Computed values

r2SCAN+rVV10 gives BaCaAuBi in F-43m a S_vib at 50 K of 59.6 J/(mol K), a S_vib at 100 K of 114.0 J/(mol K), a S_vib at 200 K of 178.4 J/(mol K), a S_vib at 298 K of 217.6 J/(mol K), a S_vib at 600 K of 286.8 J/(mol K) and a S_vib at 1000 K of 337.6 J/(mol K). PBEsol+DMFT predicts that Ti2IrSi2 in Immm has an electronic specific heat coefficient C_el/T of 11.805 mJ/(mol K²). PBEsol+DMFT gives Ti6CoS2 in P-62m an electronic specific heat coefficient C_el/T of 17.604 mJ/(mol K²). r2SCAN+rVV10 gives Ba6RhIn in C2/m an energy above the hull (EAH) of 85 meV per atom, an energy of cohesion of 2.92 eV per atom, a DOS(E_F) of 0.73 per eV per atom, an unenhanced Sommerfeld coefficient γ of 13.84 mJ/(mol K²) and a mass per unit volume of 4.20 g/cm3. PBEsol+DMFT gives LaIrNi in Imma an electronic specific heat coefficient C_el/T of 5.847 mJ/(mol K²). PBEsol+DMFT predicts that MoAu5 in Cmmm (on the lattice of MoRh5) has an electronic specific heat coefficient C_el/T of 25.746 mJ/(mol K²). PBEsol+DMFT at 600 K with a fixed double counting, paramagnetic predicts that LaFe2Ge2 in I4/mmm (double counting: fixed, bands: pbesol, kelvin: 600) has a PM-state E_gap (DMFT) of 0.0 eV, a mass renormalisation factor within DMFT of 1.54, a DMFT electronic specific heat coefficient per formula unit of 12.4 mJ/(mol K²), a largest long-lived local moment along one axis in paramagnetic DMFT of 0.48 μB and a largest DMFT instantaneous on-site magnetic moment (z component) of 1.83 μB. In experiments on LaFe2Ge2 (I4/mmm), the band gap is 0 eV (a metal, no gap) and the Sommerfeld coefficient is 36 mJ/(mol K²) (from the heat capacity). DFT-r2SCAN predicts that Hf4W2C3P3 in C2/c has an energy above the hull (EAH) of 57 meV per atom, an energy of cohesion of 7.10 eV per atom, a DOS(E_F) of 0.25 per eV per atom, an unenhanced Sommerfeld coefficient γ of 7.1 mJ/(mol K²), a mass per unit volume of 11.88 g/cm3 and a formation energy with SOC of -0.892 eV per atom. DFT-r2SCAN gives MnCo2Zn in P4/mmm an energy above the hull (EAH) of 138 meV per atom, an energy of cohesion of 3.53 eV per atom, a DOS(E_F) of 1.05 per eV per atom, an unenhanced Sommerfeld coefficient γ of 9.88 mJ/(mol K²) and a mass per unit volume of 8.54 g/cm3. DFT-r2SCAN predicts that CuAuF6 in P21/c has a heat capacity at 50 K and constant volume of 34.4 J/(mol K), a heat capacity at 100 K and constant volume of 88.0 J/(mol K), a heat capacity at 200 K and constant volume of 148.0 J/(mol K), a heat capacity at 298 K and constant volume of 172.0 J/(mol K), a heat capacity at 600 K and constant volume of 192.0 J/(mol K) and a heat capacity at 1000 K and constant volume of 196.8 J/(mol K). DFT-r2SCAN predicts that DyCo12B6 in R-3m has an energy above the hull (EAH) of 23 meV per atom, a DOS(E_F) of 0.58 per eV per atom, an unenhanced Sommerfeld coefficient γ of 26.0 mJ/(mol K²), a mass per unit volume of 8.39 g/cm3 and a non-4f contribution to the total magnetic moment of 9.56 μB per formula unit. r2SCAN+U predicts that InVO(PO4) in P-1 has a heat capacity at 50 K and constant volume of 18.4 J/(mol K), a heat capacity at 100 K and constant volume of 52.8 J/(mol K), a heat capacity at 200 K and constant volume of 105.6 J/(mol K), a heat capacity at 298 K and constant volume of 136.8 J/(mol K), a heat capacity at 600 K and constant volume of 176.8 J/(mol K) and a heat capacity at 1000 K and constant volume of 190.4 J/(mol K). PBEsol+DMFT predicts that CuAl2-type FeGe2 (+1.5% uniaxial strain along [001], other dimensions held) has an electronic specific heat coefficient C_el/T of 31.62 mJ/(mol K²). DFT-r2SCAN gives Cs2Pt3O8 in C2/m a heat capacity at 50 K and constant volume of 68 J/(mol K), a heat capacity at 100 K and constant volume of 120 J/(mol K), a heat capacity at 200 K and constant volume of 202 J/(mol K), a heat capacity at 298 K and constant volume of 251 J/(mol K), a heat capacity at 600 K and constant volume of 302 J/(mol K) and a heat capacity at 1000 K and constant volume of 316 J/(mol K). DFT-r2SCAN gives MgIn2SnO6 in R3 a S_vib at 50 K of 10 J/(mol K), a S_vib at 100 K of 41 J/(mol K), a S_vib at 200 K of 117 J/(mol K), a S_vib at 298 K of 186 J/(mol K), a S_vib at 600 K of 336 J/(mol K) and a S_vib at 1000 K of 458 J/(mol K). DFT-r2SCAN gives Au5Al in C2/m an energy above the hull (EAH) of 35 meV per atom, an energy of cohesion of 3.59 eV per atom, a DOS(E_F) of 0.27 per eV per atom, an unenhanced Sommerfeld coefficient γ of 3.84 mJ/(mol K²), a mass per unit volume of 16.37 g/cm3 and a formation energy with SOC of -0.147 eV per atom.